DFT results

monoclinic SrZn2PbTe4 in P2/m / GGA-PBEsol / G_Hill: 15.40 GPa / VRH-averaged elastic modulus E: 41.71 GPa / Poisson's ratio (Voigt–Reuss–Hill average): 0.354 / v_L (polycrystal): 3.162 km s⁻¹ / speed of sound (shear waves, polycrystal): 1.502 km s⁻¹ / Debye temperature from elastic constants: 164.8 K
ZrCuGeSi in P4/nmm / HSEsol / frequency of the lowest Γ-point optical mode (negative values denote imaginary frequencies): 105.5 cm⁻¹
CaZnSn in P63mc / r²SCAN / vibrational free energy F_vib at T = 50 K: 25 meV atom⁻¹ / vibrational free energy F_vib at T = 100 K: 20 meV atom⁻¹ / vibrational free energy F_vib at T = 200 K: -3 meV atom⁻¹ / vibrational free energy F_vib at T = 298 K: -37 meV atom⁻¹ / vibrational free energy F_vib at T = 600 K: -185 meV atom⁻¹ / vibrational free energy F_vib at T = 1000 K: -442 meV atom⁻¹
tetragonal Sr2SmCu2TaO8 in P4/mmm / r²SCAN / energy offset ΔE to the next same-spin valence band: 0.00 eV
hexagonal ordered Ba0.5Ca0.5Au in P6_3/mmc / r²SCAN / L* value: 74 / a* coordinate in CIELAB color space: 4 / CIELAB b* (+ yellow, − blue): 12 / chroma (C*_ab): 12
L21 Co2MnAl / r²SCAN / formation energy per atom: -0.36 eV per atom; vs experiment: Co2MnAl (alloy, Pm-3m): formation enthalpy = -110.4 kJ/mol, or -0.2861 eV/atom (298 K, high-temperature direct synthesis calorimetry)
cubic ordered MgZn0.25Cd0.75Al in P-43m / PET-OMAD-S (machine-learned potential) (remark: without LO-TO splitting) / highest-frequency Γ mode without LO–TO splitting: 252 cm⁻¹
La2AsSe in R-3m / r2SCAN+rVV10 / L* value: 57 / a* coordinate in CIELAB color space: -10 / CIELAB b* (+ yellow, − blue): -5 / chroma (C*_ab): 11